Within hybrid DFT (HSE06), kolbeckite (ScPO<sub>4</sub>·2H<sub>2</sub>O) is found to have a calculated direct band gap of 7.11 eV and a bandgap calculated with spin–orbit coupling (SOC) of 7.11 eV.

Within hybrid DFT (HSE06), GdYI6 in C2 is found to have a calculated direct band gap of 3.39 eV and a bandgap calculated with spin–orbit coupling (SOC) of 2.90 eV.

Measurements on LiGaS2 (Pna21) find a band gap of 4.15 eV (orthorhombic Pna21, single crystal, optical absorption) and a band gap of 4.15 eV. Within hybrid DFT (HSE06), orthorhombic lithium gallium sulfide is found to have a calculated direct band gap of 4.25 eV and a bandgap calculated with spin–orbit coupling (SOC) of 4.23 eV.

ilmenite NaBiO3 in R-3 (on the r2SCAN structure) was studied in hybrid DFT (HSE06), where its calculated direct band gap equals 2.73 eV.

Within hybrid DFT (HSE06), LiThBr5 in No. 15 is found to have a calculated direct band gap of 4.94 eV, a bandgap calculated with spin–orbit coupling (SOC) of 4.84 eV and a calculated SOC-corrected minimum direct gap of 4.85 eV.

Sr2TeO5 in Pnma (no spin) was studied in DFT (r2SCAN), where its calculated direct band gap equals 2.73 eV.

Within DFT (r2SCAN), Cs4K2CuSi2O8 in P42/mnm is found to have a calculated direct band gap of 2.33 eV.

Sr<sub>2</sub>LuNbO<sub>6</sub> in P2<sub>1</sub>/c, monoclinic was studied in hybrid DFT (HSE06), where its calculated direct band gap equals 4.88 eV, its bandgap calculated with spin–orbit coupling (SOC) equals 4.83 eV and its calculated SOC-corrected minimum direct gap equals 4.83 eV.

Within hybrid DFT (HSE06), Tl<sub>3</sub>PO<sub>4</sub> (thallous phosphate) in P6<sub>3</sub>, hexagonal is found to have a calculated direct band gap of 3.64 eV, a bandgap calculated with spin–orbit coupling (SOC) of 3.28 eV and a calculated SOC-corrected minimum direct gap of 3.56 eV.

Within hybrid DFT (HSE06), C<sub>16</sub>H<sub>8</sub>Cl<sub>2</sub>N<sub>6</sub>NiO<sub>4</sub> in P-1, triclinic is found to have a calculated direct band gap of 1.84 eV.

Within hybrid DFT (HSE06), K<sub>2</sub>AsS<sub>3</sub> in C2/m, monoclinic is found to have a calculated direct band gap of 3.05 eV.

CsMgPuF<sub>6</sub> in Imma, orthorhombic was studied in r2SCAN+U, where its calculated direct band gap equals 2.27 eV and its bandgap calculated with spin–orbit coupling (SOC) equals 2.10 eV.

Within hybrid DFT (HSE06), ordered Rb<sub>1.5</sub>Na<sub>0.5</sub>Se in Ibam, orthorhombic is found to have a calculated direct band gap of 2.74 eV and a bandgap calculated with spin–orbit coupling (SOC) of 2.69 eV.

KPtPaTe3 in Cmcm was studied in r2SCAN+rVV10, where its calculated direct band gap equals 0.48 eV and its bandgap calculated with spin–orbit coupling (SOC) equals 0.23 eV.

Within hybrid DFT (HSE06), TlMnTiCl<sub>6</sub> in Cc, monoclinic is found to have a calculated direct band gap of 2.63 eV and a bandgap calculated with spin–orbit coupling (SOC) of 2.62 eV.

Within hybrid DFT (HSE06), SiPN<sub>3</sub> in Cc, monoclinic is found to have a calculated direct band gap of 5.51 eV and a bandgap calculated with spin–orbit coupling (SOC) of 5.40 eV.

Within hybrid DFT (HSE06), RbCoPu2S4 in Cmcm is found to have a calculated direct band gap of 0.70 eV.

Within hybrid DFT (HSE06), Cs<sub>2</sub>FeCuH<sub>6</sub> in P-3m1, trigonal is found to have a calculated direct band gap of 2.60 eV.

Sr2AuScO4 in Imma was studied in DFT (r2SCAN), where its calculated direct band gap equals 2.11 eV.

ZnBeO2 in I-42d was studied in hybrid DFT (HSE06), where its calculated direct band gap equals 4.65 eV.

PuMgAsN in R-3m, rhombohedral was studied in hybrid DFT (HSE06), where its calculated direct band gap equals 0.51 eV.

ordered LiZnIn<sub>0.5</sub>Ga<sub>0.5</sub>P<sub>2</sub> in P-4m2, tetragonal was studied in hybrid DFT (HSE06), where its calculated direct band gap equals 1.68 eV, its ρ equals 4.05 g/cm^3 and its decomposition energy (negative if stable) equals 21 meV atom⁻¹.

K<sub>8</sub>Sr<sub>2</sub>W<sub>4</sub>ReO<sub>20</sub>(AsO<sub>4</sub>) in P1, triclinic (ISPIN = 1) was studied in hybrid DFT (HSE06), where its calculated direct band gap equals 3.92 eV and its ρ equals 3.91 g/cm^3.

Cu<sub>2</sub>MnSnTe<sub>2</sub>Se<sub>2</sub> in C2, monoclinic was studied in hybrid DFT (HSE06), where its calculated direct band gap equals 0.81 eV and its bandgap calculated with spin–orbit coupling (SOC) equals 0.77 eV.